DFT results

trigonal WMoS3Se [P3m1, No. 156] (+1% (0001) biaxial strain) was studied in PBE, where its calculated smallest direct gap equals 1.495 eV.
cubic RbLiSe [F-43m, No. 216] was studied in r2SCAN, where its calculated smallest direct gap equals 2.605 eV.
Within LDA, trigonal Ge2Si [P3m1, No. 156] (uniaxial [11-20] strain of +1.5%) is found to have a calculated smallest direct gap of 0.251 eV.
trigonal ordered MoS1.5Se0.5 [P3m1, No. 156] (uniaxial [0001] strain of -3%) was studied in PBE0@PBE, where its calculated smallest direct gap equals 2.425 eV.
Within WC, a sheet of WSSe (two layers, turned 180°, S over W) is found to have a calculated smallest direct gap of 1.217 eV.
Within PBE+D3(BJ), zinc-blende GaAs [F-43m, No. 216] (+1.5% (001) biaxial strain) is found to have a calculated smallest direct gap of 0.298 eV. In experiments on unstrained GaAs (zincblende, F-43m), the band gap is 1.42 eV (298 K).
rhombohedral ordered Ga0.5Al0.5N(11-20) [R3m, No. 160] (thickness t = 4.7 Å) was studied in HSE06@PBE, where its calculated smallest direct gap equals 2.659 eV.
rock-salt BaSe [Fm-3m, No. 225] was studied in HSE06@PBE, where its calculated smallest direct gap equals 2.941 eV. Measurements on it find a smallest direct gap of 3.66 eV (NaCl structure, 2 K, at X).
Within revPBE, orthorhombic BaTiTe2H2 [Pmm2, No. 25] is found to have a calculated smallest direct gap of 0.312 eV.
Within LDA, tetragonal BaCdSbF [P4/nmm, No. 129] is found to have a calculated smallest direct gap of 0.149 eV.
Within HSE06, half-Heusler ScNiSb (at 7.5 gigapascals) is found to have a calculated smallest direct gap of 1.740 eV.
rhombohedral ordered Mg0.5Zn0.5O [R3m, No. 160] (uniaxial [11-20] strain of +1.5%) was studied in PBE+D3(BJ)+U, where its calculated smallest direct gap equals 2.338 eV. Experimentally, Mg0.5Zn0.5O (alloy, P63mc) has a band gap of 4.5 eV (film).
Within PBEsol, cubic LiBaF3 [Pm-3m, No. 221] is found to have a calculated smallest direct gap of 6.591 eV. In experiments on LiBaF3 (Pm-3m), the band gap is 9.8 eV.
Within PBE, the (010) surface of HfSn3O8 [Cmmm] (6.9 Å film) is found to have a calculated smallest direct gap of 1.671 eV.
rock-salt SrTe [Fm-3m, No. 225] (+2.4% (111) biaxial strain) was studied in GW (G0W0 from PBE), where its calculated smallest direct gap equals 3.603 eV. Experiment gives unstrained SrTe (Fm-3m) a smallest direct gap of 3.6 eV (optical spectroscopy).
Within WC, zinc-blende ZnSe [F-43m] (+1% biaxial strain in the (110) plane) is found to have a calculated smallest direct gap of 1.102 eV. Experimentally, unstrained ZnSe (F-43m) has a band gap of 2.82 eV.
HfSi3O8 [C2/m] (+1.5% shear strain between [010] and [100]) was studied in PBEsol, where its calculated smallest direct gap equals 3.384 eV.
3C-GaP (+0.8% (001) biaxial strain) was studied in HSE06@PBE, where its calculated smallest direct gap equals 2.660 eV. When unstrained GaP (F-43m) is measured, the smallest direct gap is 2.78 eV (E0 end point of the alloy series).
Within B3LYP, tetragonal In2GaAlSb4 [P-42m, No. 111] is found to have a calculated smallest direct gap of 1.160 eV.
orthorhombic Hf2TiO6 [Immm, No. 71] was studied in r2SCAN, where its calculated smallest direct gap equals 2.079 eV.
SiSn [P-6m2] (-0.8% biaxial strain in the (0001) plane) was studied in PBE0, where its calculated smallest direct gap equals 1.510 eV.
Within r²SCAN+rVV10, orthorhombic GaB3N4 [Imm2, No. 44] (at 3 gigapascals) is found to have a calculated smallest direct gap of 2.439 eV.
trigonal ordered In0.5Al0.5N(11-20) [P3m1, No. 156] (thickness t = 9.9 Å) was studied in PBE0@PBE, where its calculated smallest direct gap equals 2.752 eV. Measurements on In0.5Al0.5N (alloy, wurtzite, P63mc) find an optical gap of 2.56 eV (film, sputtered on sapphire, degenerate n-type 10^20-10^21 cm-3, Burstein-Moss shifted).
zinc-blende CdTe [F-43m] was studied in HSE06, where its calculated smallest direct gap equals 1.542 eV. Experiment gives CdTe (F-43m) a band gap of 1.4 eV (zincblende).
Within HSE06@PBE, ordered Hf0.5Zr0.5O2 [R-3m, No. 166] is found to have a calculated smallest direct gap of 5.559 eV.